| formula | symmetry | case | method | theoretical E_gap [eV] | observed |
|---|---|---|---|---|---|
| Ni2NaO4 | I41/amd, #141 | - | DFT (r2SCAN) | 0.00 | - |
| orthorhombic Ag2SO4 | - | - | hybrid DFT (HSE06) | 3.02 | band gap = 3.86 eV (orthorhombic, powder, 300 K, UV-vis-NIR diffuse reflectance) |
| Rh2TcMo | P-6m2, #187 | - | DFT (r2SCAN) | 0.00 | - |
| CaAl4O7 | R-3 | - | r²SCAN+rVV10 | 3.89 | - |
| In2ScGaN4 | R3m, #160 | - | DFT-PBEsol | 1.24 | - |
| CdSr2O2Cl2 | C2/m, #12 | - | hybrid DFT (HSE06) | 4.75 | - |
| BeZnF4 | I41/a, #88 | - | hybrid DFT (HSE06) | 7.96 | - |
| Sn2LaKO6 | P4/mmm, #123 | +3% uniaxial strain along [001], other dimensions held | PBE+D3(BJ) | 0.98 | - |
| KLiPdAs2 | Cmcm | - | hybrid DFT (HSE06) | 0.83 | - |
| berlinite-type BPO4 | - | - | an optimally tuned hybrid | 11.48 | - |
| Cu6AgO8 | Fm-3m, #225 | - | DFT (r2SCAN) | 0.00 | - |
| NaCsH2 | P4/nmm, #129 | - | hybrid DFT (HSE06) | 3.74 | - |
| anatase (TiO2) | - | - | DFT-PBEsol | 2.08 | band gap = 3.2 eV (anatase, bulk value) |
| OsBi2LiO6 | R3, #146 | - | hybrid DFT (HSE06) | 2.10 | - |
| HgCs2O2 | I4/mmm, #139 | - | DFT (LDA) | 2.06 | - |
| tetradymite-type Bi2Te2Se | R-3m | sheet, 2 layers | DFT (LDA) | 0.51 | bulk Bi2Te2Se (R-3m): band gap = 0.3 eV |
| Ti2ZrHfN2 | Amm2, #38 | - | DFT (r2SCAN) | 0.00 | - |
| InNaS2 | Cm, #8 | - | hybrid DFT (HSE06) | 1.30 | InNaS2 (R-3m): band gap = 2.3 eV |
| perovskite AlTi3C | - | -2.25% biaxial strain in the (001) plane | DFT-PBEsol | 0.00 | - |
| TaF3 | P63/mmc | no spin | r²SCAN+rVV10 | 0.00 | - |
| GaSbBP3 | P3m1, #156 | - | LAK | 0.00 | - |
| CuSe | P4/nmm | - | PW91 | 0.00 | - |
| PdFeF4 | Cmmm, #65 | - | r²SCAN+U | 0.63 | - |
| Sc2AsCl2 | P-3m1, #164 | - | r²SCAN+rVV10 | 0.00 | - |
| Ag3Ta | Pm-3m, #221 | - | LAK | 0.00 | - |
| TiFe2Si | I4/mmm, #139 | - | DFT (r2SCAN) | 0.83 | TiFe2Si (full Heusler L2_1, Fm-3m): band gap = 0.4 eV (film, 300 K, optical absorption) |
| KTlOF2 | P4/mmm | - | DFT (r2SCAN) | 0.48 | - |
| C15 Pt2Ca | Fd-3m, #227 | - | DFT (r2SCAN) | 0.00 | - |
| Cs3Sb2I9 | R3m, #160 | - | hybrid DFT (HSE06) | 2.12 | Cs3Sb2I9 (2D layered, P-3m1): band gap = 2.04 eV (approximate) |
| Nb2O5 | C2, #5 | no spin | DFT (r2SCAN) | 1.33 | Nb2O5 (U3O8 type): band gap = 3.3 eV |
| CaF2 | Fm-3m, #225 | +3% biaxial strain in the (001) plane | DFT (r2SCAN) | 7.59 | unstrained CaF2 (Fm-3m): band gap = 12.0 eV (298 K) |
| anatase-type SnO2 | I41/amd, #141 | - | HSE03 | 2.95 | SnO2 (rutile, P42/mnm): band gap = 3.7 eV |